DFT results

Within r2SCAN+rVV10, harmonic, Au2 Cd1 S3 Se1 Sn1 in Cm, #8 is found to have a r2SCAN ratio of the top to the bottom of the first phonon gap (1 if gapless) of 1.66, a DFT-r2SCAN zero point energy of 28.6 meV per atom and a S_vib(298 K, r2SCAN) of 342.4 J/(mol K).
Br2 Cl1 Si1 in C2/m, #12 was studied in r2SCAN+rVV10, harmonic (remark: relaxed again to a volume 9% smaller than its try's), where its r2SCAN ratio of the top to the bottom of the first phonon gap (1 if gapless) equals 1.18, its DFT-r2SCAN zero point energy equals 36.3 meV per atom and its S_vib(298 K, r2SCAN) equals 162.4 J/(mol K).
N1 O1 Ti4 in I4_1md, #109 was studied in r2SCAN, harmonic, where its r2SCAN ratio of the top to the bottom of the first phonon gap (1 if gapless) equals 1.19, its DFT-r2SCAN zero point energy equals 63.2 meV per atom and its S_vib(298 K, r2SCAN) equals 110.4 J/(mol K).
In experiments on NiSi (Pnma), the standard entropy is 47.58 J/(mol K) (298.15 K, adiabatic calorimetry). Within r2SCAN, harmonic, MnP-type NiSi in Pnma, #62 is found to have a r2SCAN ratio of the top to the bottom of the first phonon gap (1 if gapless) of 1, a DFT-r2SCAN zero point energy of 49.0 meV per atom and a S_vib(298 K, r2SCAN) of 45.0 J/(mol K).
Experimentally, La2O3 (P-3m1) has a standard entropy of 127.32 J/(mol K) (298 K). Within r2SCAN, harmonic, hexagonal La2O3 in P-3m1, #164 is found to have a r2SCAN ratio of the top to the bottom of the first phonon gap (1 if gapless) of 1, a DFT-r2SCAN zero point energy of 47.0 meV per atom and a S_vib(298 K, r2SCAN) of 132.0 J/(mol K).
Within r2SCAN, harmonic, ZnAlON in Pmc21 is found to have a r2SCAN ratio of the top to the bottom of the first phonon gap (1 if gapless) of 1.02, a DFT-r2SCAN zero point energy of 79.1 meV per atom and a S_vib(298 K, r2SCAN) of 64.4 J/(mol K).
Sc3AlB in Pm-3m was studied in r2SCAN, harmonic, where its r2SCAN ratio of the top to the bottom of the first phonon gap (1 if gapless) equals 1.07, its DFT-r2SCAN zero point energy equals 43.6 meV per atom and its S_vib(298 K, r2SCAN) equals 138.0 J/(mol K).
La3Pd4Zn4 in Immm was studied in r2SCAN, harmonic, where its r2SCAN ratio of the top to the bottom of the first phonon gap (1 if gapless) equals 1, its DFT-r2SCAN zero point energy equals 20.2 meV per atom and its S_vib(298 K, r2SCAN) equals 481 J/(mol K).